1. C18H16N2O4 (space group P-1): HSE06+D3 lattice parameter a 5.736 Å, unit-cell edge length b 7.938 Å, c 8.779 Å, density 1.415 g/cm3, mean nearest-neighbour distance 1.121 Å, minimum first-shell distance around C 1.081 Å [observed: a = 5.741, b = 8.219, c = 8.838 Å (single crystal, 293 K, single-crystal X-ray diffraction, on the paper's own axes)]
2. cobalt(II) tetrafluoroborate (space group C2/c): r2SCAN+U+rVV10 and HSE06 ε_∞ 1.91, ionic permittivity 1.57, refractive index n 1.38, double refraction 0.047, reflectivity below the band gap 0.026, α_el 6.91 Å³ per formula unit
3. MnI2 (space group P-3m1): DFT (r2SCAN) lattice parameter a 4.157 Å, c 7.127 Å [observed: a = 4.16, c = 6.82 Å (CdI2 type)]
4. A15 IrNb3: rMS-RPBEl density of states within about 0.2 eV of the Fermi energy 0.637 states/eV per atom
5. monoclinic HfO2 (space group P21/c), Al on Hf's site next to Sr on Hf's site: DFT (r2SCAN) (remark: the host may rearrange around Al_Hf–Sr_Hf(0); the host may rearrange around Sr_Hf(0)) E_b for (Al_Hf-Sr_Hf)⁰ formed from Al_Hf⁰ + Sr_Hf⁰ (> 0 is attractive) 1.63 eV
6. rubidium technetium bromide Rb2TcBr6 (space group Fm-3m): r2SCAN+rVV10 net magnetic moment μ 0.00 μB/atom
7. EuNaP3O9 (space group P-1): DFT (r2SCAN) closest P–O contact distance 1.48 Å, closest Na–O contact distance 2.26 Å, closest Eu–O contact distance 2.46 Å
8. intermetallic LuRh (space group Pm-3m): DFT (r2SCAN) CIELAB lightness L* 77, color coordinate a* -5, CIE b* 31, CIELAB chroma C* 31
9. intermetallic SrAuSn (space group C2/m): DFT (r2SCAN) density of electronic states at ε_F 0.39 per eV per atom
10. magnesium aluminum vanadium oxide MgAl8V3O16 (space group P1), neutral missing vanadium atom: r2SCAN+U change in total cell magnetization due to one vacancy 1 μ_B
11. intermetallic LaPt2CuAl (space group I-4m2): DFT (r2SCAN) interband imaginary permittivity ε″ at 0.5 eV 59, interband imaginary permittivity ε″ at 0.75 eV 62, interband imaginary permittivity ε″ at 1 eV 54, interband imaginary permittivity ε″ at 1.25 eV 22, interband imaginary permittivity ε″ at 1.5 eV 16, interband imaginary permittivity ε″ at 2 eV 14
12. intermetallic Ta3VMo2 (space group P4/mmm): DFT (r2SCAN) V/N 16.3 Å3/atom
13. ordered Mg0.5Cd0.5S0.5Se0.5 (space group P3m1), under an applied pressure of 3 GPa: DFT (PBEsol) calculated minimum direct band gap 1.778 eV
14. intermetallic Sc6AuAl5 (space group Cmmm): DFT (r2SCAN) avg. Bader charge (Sc) 1.36 e, avg. Bader charge (Au) -1.99 e, avg. Bader charge (Al) -1.24 e
15. potassium strontium iridium oxide KSr3IrO6 (space group R-3c): DFT (r2SCAN) average Bader volume of K 16.8 Å3, average Bader volume of Sr 16.8 Å3, average Bader volume of Ir 11.2 Å3, average Bader volume of O 14.2 Å3
16. intermetallic V3W2Cr (space group Cmmm): DFT (r2SCAN) stiffness matrix element C11 297 GPa, stiffness matrix element C12 165 GPa, stiffness matrix element C13 146 GPa, stiffness matrix element C22 282 GPa, stiffness matrix element C23 116 GPa, stiffness matrix element C33 371 GPa